Q: What does r2SCAN+U give for monoclinic URb₂Cl₆ in P2₁/c, #14?
A: The E_VBM − E_VBM(opposite spin) is 1.62 eV and the opposite-spin conduction band edge above the CBM is 0.89 eV.

Q: What does the RPA on formation and cohesion (on r2SCAN's orbitals) give for cubic InY₃N in Pm3̄m, #221 (remark: from fcc In)?
A: The formation energy from exact exchange plus RPA correlation (EXX+RPA) is -1.16 eV atom⁻¹.

Task: estimate the GGA-PBEsol result for orthorhombic Nb₃LaO₉ in Pmma, #51.
Answer: atomic volume 13.9 Å^3/atom

Task: estimate the WC result for orthorhombic PdCa₄N₂ in Cmcm, #63 (remark: doubtful: it includes the strain energy of another functional's geometry).
Answer: E_f -0.74 eV atom⁻¹

Q: What does r²SCAN give for orthorhombic Sn₂Zn₉Y₃ in Immm, #71?
A: The theoretical band-gap energy is 0.00 eV.

Task: estimate the r2SCAN shifted to the HSE06 gap result for cubic InRa₂SbO₆ in Fm3̄m, #225.
Answer: long-wavelength index of refraction 2.04, ion-clamped dielectric constant 4.16, refractive index at 589 nm 2.12, energy at which direct absorption first reaches 1 per micrometre 2.51 eV, theoretical onset energy in excess of the band gap Eg 0.33 eV and energy at which direct absorption first reaches 10 per micrometre 5.37 eV

Q: What does r2SCAN+rVV10 give for K2SrSnTe4 in I-42m?
A: The barycentre of the filled part of the Te 5s band referenced to the valence band edge Ev is -10.11 eV, the Te 5p orbital occupancy per atom is 4.8 and the barycentre of the filled part of the Te 5p band referenced to the valence band edge Ev is -1.41 eV.

Q: What does r2SCAN+rVV10 give for monoclinic Li₂NaCs₂I₅ in C2/m, #12?
A: The square root of the a-axis mean-square displacement of Cs at 298 K is 0.175 Å, the rms displacement of Cs along the b axis at 298 K is 0.175 Å, the r.m.s. amplitude of thermal vibration of Cs along the c-axis at T = 298 K is 0.198 Å, the square root of the a-axis mean-square displacement of Na at 298 K is 0.212 Å, the rms displacement of Na along the b axis at 298 K is 0.180 Å and the r.m.s. amplitude of thermal vibration of Na along the c-axis at T = 298 K is 0.181 Å.

Task: estimate the r2SCAN+D4 result for triclinic C₂₈H₁₂F₄N₄O₂S₂ in P1̄, #2 (P = 3 GPa).
Answer: atomic volume 9.6 Å^3/atom
In experiments on C28H12F4N4O2S2 (P-1) at ambient pressure, the volume is 11.58 Å³/atom (298 K, diffraction).

Task: estimate the HISS result for monoclinic MoAs₂ in C2/m, #12 ((001)-plane biaxial strain: +1.6%, cell clamped out of plane).
Answer: theoretical band-gap energy 0.00 eV
When unstrained MoAs2 (C2/m) is measured, the band gap is 0 eV (a metal, no gap).

Task: estimate the r²SCAN result for monoclinic Nd₄CuTe₅O₁₅Cl₃ in C2, #5 (remark: 4f levels left out).
Answer: energy above hull (E_hull) 0.0 meV atom⁻¹, calculated density 5.65 g cm⁻³ and DFT+SOC formation energy -2.106 eV atom⁻¹

Q: What does r²SCAN give for orthorhombic Ga₃Cu₅ in Cmcm, #63?
A: The CIELAB lightness L* is 87, the redness (a*) is -1, the colour coordinate b* is 3 and the CIELAB chroma C* is 3.

Task: estimate the r2SCAN+rVV10 result for AuSn2Bi in Cmcm.
Answer: incompressibility 57 GPa

Q: What does r²SCAN give for Ag2BiAlS4 in Pmn21 (at 300 K)?
A: The frequency below which phonons contribute 50% of κL in 100 nm grains is 28 cm-1 and the frequency below which phonons contribute 90% of κL in 100 nm grains is 180 cm-1.

Task: estimate the HSE result for rhombohedral LaBaNO (112̄0) in R3m, #160 (9.4 Å slab).
Answer: theoretical minimum direct band gap 1.546 eV

Task: estimate the r²SCAN result for monoclinic GeSe₂O₆ (001) in P2₁/c, #14 (top layer O, then Se, from the bulk band edges).
Answer: surface electron affinity χ 3.73 eV